Simulation summary

10H-ZnS [P63mc], -0.8% biaxial strain in the (0001) plane
functional: Stillinger-Weber (force field)
strain energy E_s: 0.882 meV per atom
mean in-plane stress (negative in compression): -0.937 GPa

LaOsGe3 (lanthanum osmium germanide) [I4mm]
functional: r²SCAN
atomic volume: 20.2 Å³ per atom

barium zinc oxide [P3_121]
functional: HSE
atomic volume: 16.8 Å³ per atom
expt.: volume = 17.00 Å³/atom (diffraction)

Sc2Zr5O13 [R3]
functional: HSE
atomic volume: 11.4 Å³ per atom

RuPt2CuAl8 intermetallic [P422], neutral missing platinum atom (V_Pt) (next to 8 Al and 2 Cu), 24-atom host supercell
functional: r2SCAN-L
near-Fermi-level density of states (DOS, window half-width ≈ 0.4 eV): 0.438 states/eV per atom

Fm-3m NbN(100) on I4mm BaSrTi2O6(100) [perovskite (110)]
functional: r2SCAN+rVV10
remark: this method failed a lab check: work of separation
interfacial work of separation: 1.51 J m⁻²

Ni5O8 [C2/m], (100) surface, 13.5 Å film
functional: GGA-PBEsol
remark: not the ground state
near-Fermi-level density of states (DOS, window half-width ≈ 0.2 eV): 0.359 states/eV per atom
near-E_F spin polarization: -43.32 %
maximum local spin moment: 1.153 μ_B

AlGaSb2(001) with a MoSi2 overlayer
functional: r2SCAN with HSE06 band edges
remark: this method failed a lab check: a barrier's change between two contacts on one III–V crystal; this method failed a lab check: a barrier's change between two nitrides or other such compounds on Si or Ge
E_c − E_F at the interface: 0.56 eV